We ran r2SCAN + spin-orbit coupling on delafossite-type TaCuN2 (remark: The undoped crystal's own electrons and holes change the coefficient by 10 μV/K or more up to 10¹⁸ per cm³ at 600 K and up to 10¹⁹ at 900 K, and the second set's often at heavier doping and lower temperature too. Those values hang on the gap, and on giving electrons and holes the same relaxation time. r2SCAN usually makes a gap too narrow. HSE06 gives these bands a gap of 1.45 eV) and found that its undoped thermopower at 600 K with ∇T along a is -47 μV/K, its undoped thermopower at 900 K with ∇T along a is -105 μV/K, its intrinsic c-axis thermopower at 600 K is -108 μV/K and its intrinsic c-axis thermopower at 900 K is -74 μV/K.
We ran r2SCAN+rVV10 on UAc2Rb3Se6 (space group C2/m, #12) and found that its average Bader volume of Rb is 29.4 Å3, its average Bader volume of Ac is 26.2 Å3, its average Bader volume of U is 23.5 Å3 and its average Bader volume of Se is 42.1 Å3.
We ran r²SCAN on InPd4Ba2Sb3 (space group P-4m2, #115) and found that its average Bader volume of Ba is 26.0 Å3, its average Bader volume of Pd is 22.7 Å3, its average Bader volume of In is 22.0 Å3 and its average Bader volume of Sb is 26.5 Å3.
When Cu4PdMg5 (space group P4/mmm, #123) is calculated with r²SCAN, the plasma energy is 7.64 eV, the Fermi-surface rms average of vF is 10.7 ×10⁵ m/s, the figure of merit ρ0λ is 9.31 ×10⁻¹⁶ Ω m², the plasma frequency along the direction where it is lowest is 7.29 eV, the maximum plasma frequency is 7.81 eV and the ρλ along the most favorable axis is 8.66 ×10⁻¹⁶ Ω m².
We ran r²SCAN on Ba3Si4 (space group P42/mnm) and found that its 11 component of the elastic stiffness tensor in Voigt notation is 54.8 GPa, its 12 component of the elastic stiffness tensor in Voigt notation is 22.3 GPa, its 13 component of the elastic stiffness tensor in Voigt notation is 27.4 GPa, its 33 component of the elastic stiffness tensor in Voigt notation is 58.5 GPa, its 44 component of the elastic stiffness tensor in Voigt notation is 23.9 GPa and its 66 component of the elastic stiffness tensor in Voigt notation is 22.8 GPa.
We ran r²SCAN on Ir8W (space group I4/mmm, #139) and found that its wavelength at the reflectance minimum is 720 nm and its reflectivity at the bottom of the spectral dip is 67 %.
We ran r2SCAN+rVV10 with HSE06 band edges on Mg_{Zn} in ordered Mg0.75Zn0.25Te (space group P-43m, #215) (growth conditions giving the lowest defect formation energy) (remark: Its formation energy is below zero at every Fermi level, so either the crystal takes up this defect in bulk, or a competing phase that would limit it isn't listed) and found that its defect formation energy of the 0 charge state for EF at the valence band edge is -0.11 eV.
When Pa2O4Se (space group R-3m, #166) is calculated with r²SCAN, the average net Bader charge per Pa atom is 2.89 e, the average net Bader charge per O atom is -1.19 e and the average net Bader charge per Se atom is -0.99 e.
We ran r2SCAN+rVV10 on C10H12FeN6O2PdS4 (space group P-1) and found that its theoretical density is 2.04 g/cm3.
We ran N12 on neutral V_{Ga} in Al3GaPSb3 (space group R3m, #160) (vs. pure elements, 32 atoms/cell) (remark: doubtful: it includes the strain energy of another functional's geometry) and found that its ΔEf is 3.10 eV.
We ran HSE on a random alloy of Pb0.943Cd0.057Se (space group Fm-3m) and found that its computed band gap bowing parameter is -0.08 eV.
We ran r2SCAN+rVV10 with HSE06 band edges on a CrSBr(001) [Pmmn]/Si3N4(10-10) [P63/m] junction and found that its VBO (CrSBr − Si3N4) is 0.71 eV and its CBO (CrSBr − Si3N4) is -3.35 eV.
When CaScZn4 (space group Pmmm) (-1% biaxial strain in the (001) plane) is calculated with HSE, the softest optical mode frequency at q = 0 (negative if unstable) is 89.27 cm^-1.
We ran r²SCAN on VMgN2 (space group P2/c, #13) and found that its 46 component of the elastic stiffness tensor in Voigt notation is -19.7 GPa.
When PdSiTe3 (space group C2/m, #12) is calculated with r2SCAN and r2SCAN+rVV10, the static dielectric constant is 12.0.
We ran r2SCAN+rVV10 on BP4S3Br3 (space group P21/m, #11) and found that its shear modulus is 8.7 GPa, its Young's modulus E is 21.3 GPa, its transverse contraction ratio is 0.22, its theoretical density is 2.82 g/cm3, its B is 12.3 GPa and its universal anisotropy index (5G_V/GR + KV/KR − 6) is 0.51.
We ran SevenNet-0+D3(BJ) (machine-learned potential) on a 2D slab of SiBiTe3 (space group P-31m, #162) (1 layer thick) and found that its cleavage energy Ecl is 0.31 J m⁻².
We ran PET-OMAD-S (machine-learned potential) on MgO (space group R3m, #160) (using the ZnO cell parameters) and found that its softest optical mode frequency at q = 0 (negative if unstable) is 111.0 cm^-1.
We ran r²SCAN on TaTiNb4Si4 (space group P4/m) (-0.5% biaxial strain in the (001) plane) and found that its softest optical mode frequency at q = 0 (negative if unstable) is 112.5 cm^-1.
When PbTeO3 (space group P41, #76) is calculated with r²SCAN (remark: signs depend on the cell's orientation), the piezoelectric strain constant d14 is 1.9 pC/N, the piezoelectric strain constant d15 is 15.1 pC/N, the piezoelectric strain constant d31 is -7.7 pC/N and the piezoelectric strain constant d33 is 6.8 pC/N.
We ran HSE06+D3 on LiCaAlF6 (space group P-31c) and found that its computed bandgap is 10.30 eV. Experiment gives LiCaAlF6 (P-31c) a band gap of 12.65 eV (single crystal, synchrotron VUV reflection and luminescence excitation spectra).
We ran r²SCAN on Zn5Rh3 (space group Cmmm, #65) and found that its number of 4d electrons per rhodium atom in filled states is 8.8, its Rh 4d-band center vs. EF (occupied states) is -2.41 eV, its number of 3d electrons per zinc atom in filled states is 10 and its Zn 3d-band center vs. EF (occupied states) is -7.44 eV.
We ran r2SCAN+rVV10 shifted to the HSE06 gap on C13H13ClN4O (space group P-1, #2) and found that its energy at which direct absorption first reaches 1 per micrometre is 3.59 eV, its computed optical absorption onset relative to Eg is 0.01 eV, its energy at which direct absorption first reaches 10 per micrometre is 3.80 eV, its coefficient of direct absorption for 589 nm light is 0.00 per μm and its ideal solar cell efficiency for a 0.5 μm thick absorber with direct absorption only is 0.9 %.
We ran HSE on LiAlGe2Si5As2 (space group C2/m) and found that its computed bandgap is 0.96 eV.
When C2H4N4S (space group P21/c) is calculated with r2SCAN+rVV10, the b-axis electron effective mass is 2.0 m_e, the conduction-band effective mass normal to the (001) plane is 2.9 m_e and the electron mass parallel to the a-axis is 12 m_e.
When Na2RbH3 (space group Immm, #71) is calculated with r²SCAN, the average net Bader charge per Rb atom is 0.78 e, the average net Bader charge per Na atom is 0.82 e and the average net Bader charge per H atom is -0.81 e.
When GaZnCr4N2 (space group P-6m2, #187) is calculated with r²SCAN, the average Bader volume of Cr is 10.2 Å3, the average Bader volume of Zn is 16.2 Å3, the average Bader volume of Ga is 16.8 Å3 and the average Bader volume of N is 9.6 Å3.
When PdRhB (space group C2/m, #12) is calculated with r²SCAN, the imaginary part of the interband dielectric function at 3 eV is 12 and the imaginary part of the interband dielectric function at 5 eV is 6.5.
When a single arsenic impurity atom in epsilon-HfH2 is calculated with r²SCAN (remark: it replaces H), the ΔH_soln (at solute saturation) is 5.01 eV and the volume change ΔV is 19.7 Å³ per solute atom.
When TlHoTe2 (space group R-3m) is calculated with the study of doping limits (r2SCAN+rVV10, against HSE06's band edges), the CBM energy minus n-type Fermi-level pinning energy is 0.40 eV and the p-type doping limit relative to the valence band maximum is -1.13 eV.
When Ag5GaBr8 (space group I-4m2) is calculated with r2SCAN+rVV10, the ΔEf is -0.50 eV/atom.
When a-Al2O3-CaO-B2O3-SiO2 (27.2 mol% CaO, 12.8 mol% SiO2 and 11.2 mol% B2O3, balance Al2O3) is calculated with r2SCAN+rVV10 (remark: a learned potential made the glass), the compressional wave velocity is 6.66 km s⁻¹ and the transverse sound velocity is 3.66 km s⁻¹.